First-principles data

- LaNiSi (space group I4_1md): DFT-r2SCAN ρ(300 K) for 8 nm × 8 nm wire from r2SCAN 118.5 uOhm cm
- TiRe (space group Pm-3m): DFT (LDA) mean density of states in a window of roughly ±0.2 eV centred on E_F 0.689 states/eV per atom, average Fermi velocity 6.766 10⁵ m/s, isotropic shear modulus μ (Hill approximation) 92.31 GPa, modulus of elasticity (Hill average) 247.7 GPa, C11 411.4 GPa, C12 186.2 GPa
- reidite (ZrSiO4): evGW0 from r2SCAN minimum direct band gap (evGW0) 7.13 eV
- hexagonal LiO (space group P6_3/mmc): GW (G0W0@PBE) computed direct gap E_g,dir 5.316 eV; vs experiment: optical gap 3.0 eV (powder, 295 K, UV/Vis diffuse reflectance)
- LiLuMg2Si2 (space group P-3m1): DFT-r2SCAN density 4.23 g/cc, energy above the convex hull of competing phases 54 meV/atom, E_coh per atom 3.50 eV/atom, density of states at the Fermi level 0.15 per eV per atom
- Si2P4O3F2 (space group C2): DFT-r2SCAN computed bandgap energy 1.21 eV
- ordered Hf0.75Ti0.25O2 (space group P-4m2): DFT (LDA) (remark: doubtful) orientationally averaged effective hole mass (harmonic average) 1.693 m₀
- MnPaF7 (space group Imma): r2SCAN+U density 3.91 g/cc, energy above the convex hull of competing phases 20 meV/atom